Simulation summary

formula & space group & system & method & remark & result & experiment \\
\hline
SnSe2 & Fd-3m & electrons & r²SCAN with spin–orbit coupling & The undoped crystal's own electrons and holes change the coefficient by 10 μV/K or more up to 10¹⁸ per cm³ at 600 K and up to 10¹⁹ at 900 K, and the second set's often at heavier doping and lower temperature too. Those values hang on the gap, and on giving electrons and holes the same relaxation time. r2SCAN usually makes a gap too narrow. HSE06 gives these bands a gap of 0.92 eV & 900 K Seebeck coefficient when doped to 1e+18 carriers per cubic centimeter -183 μV K⁻¹; 900 K Seebeck coefficient when doped to 1e+19 carriers per cubic centimeter -261 μV K⁻¹; 900 K Seebeck coefficient when doped to 1e+20 carriers per cubic centimeter -214 μV K⁻¹; 900 K Seebeck coefficient when doped to 1e+21 carriers per cubic centimeter -70 μV K⁻¹ & - \\
Ti3La4O12 & R-3 & +2.4% (11-20) biaxial strain, out-of-plane dimension fixed & HSE06 hybrid DFT & - & calculated band gap Eg 4.54 eV & unstrained Ti3La4O12 (R-3): band gap 3.9 eV (powder, diffuse reflectance) \\
orthorhombic FeLaO3 & Pnma & calculated at 300 K & r²SCAN+U & - & lattice contribution to the thermal conductivity along a within one grain of size 100 nm 3.0 W/(m·K); κL along b in a single 100 nm grain 3.2 W/(m·K); lattice thermal conductivity along the c axis within a single 100 nm grain 3.4 W/(m·K) & - \\
In2Ba3P4 & Pnnm & calculated at 600 K & r²SCAN+rVV10 & - & cubic force at classical thermal amplitudes (% of harmonic) 28; Γ_4ph as a percentage of Γ_total for heat-carrying phonons 9; coherences' conductivity κC as a percentage of total lattice thermal conductivity 10 & - \\
ZnSnSb2(110) on CdSnAs2(110) & - & - & r²SCAN+rVV10 with dielectric-dependent hybrid r²SCAN band edges & not checked against measurements & valence band offset ΔEv (positive if lower in CdSnAs2) 0.54 eV; conduction band offset ΔEc (positive if lower in CdSnAs2) 0.67 eV & - \\
MgLa2O2Se2 & P-4m2 & calculated at 300 K & r2SCAN meta-GGA & - & lattice contribution to the thermal conductivity along a within one grain of size 100 nm 6.8 W/(m·K); κL along b in a single 100 nm grain 6.8 W/(m·K); lattice thermal conductivity along the c axis within a single 100 nm grain 1.4 W/(m·K) & - \\
Ca3GeN3 & R-3 & holes & HSE06 with spin–orbit coupling & - & 300 K Seebeck coefficient when doped to 1e+18 carriers per cubic centimeter 616 μV K⁻¹; 300 K Seebeck coefficient when doped to 1e+19 carriers per cubic centimeter 419 μV K⁻¹; 300 K Seebeck coefficient when doped to 1e+20 carriers per cubic centimeter 227 μV K⁻¹; 300 K Seebeck coefficient when doped to 1e+21 carriers per cubic centimeter 77 μV K⁻¹ & - \\
Cr4CoAgSe8 & F-43m & - & HSE06 hybrid DFT & - & calculated band gap Eg 0.00 eV & - \\
Ga5Co2Nd & Immm & - & r²SCAN+DMFT at 600 K with a fixed double counting, paramagnetic & 4f levels left out; 4f moments left out & charge gap of the paramagnetic DMFT solution 0.0 eV; mass renormalisation factor within DMFT 1.23; largest DMFT instantaneous local moment m_inst along the spin quantisation axis 1.36 μ_B; largest long-lived local moment along one axis in paramagnetic DMFT 0.11 μ_B & - \\
Fe4NaSb12 skutterudite & - & - & r2SCAN meta-GGA & - & relative change in magnetic moment per unit volumetric strain, (dM/M)/(dV/V) 3.05; B 70.5 GPa & bulk modulus 85 GPa (filled skutterudite, compression to 9.5 GPa) \\
Ni4Sc3B4C3 & I4/mmm & - & r2SCAN meta-GGA & - & real part of the dielectric constant at a wavelength of 633 nm 3.9; Im(ε) at 633 nm 19 & - \\
Ni3Sb & Pm-3m & - & r2SCAN meta-GGA & - & Ni atomic magnetic moment μ(Ni) 0.13 μ_B & - \\